Manganese has an ionization energy of 7.43 eV.

The ionization energy of dysprosium is 5.94 eV.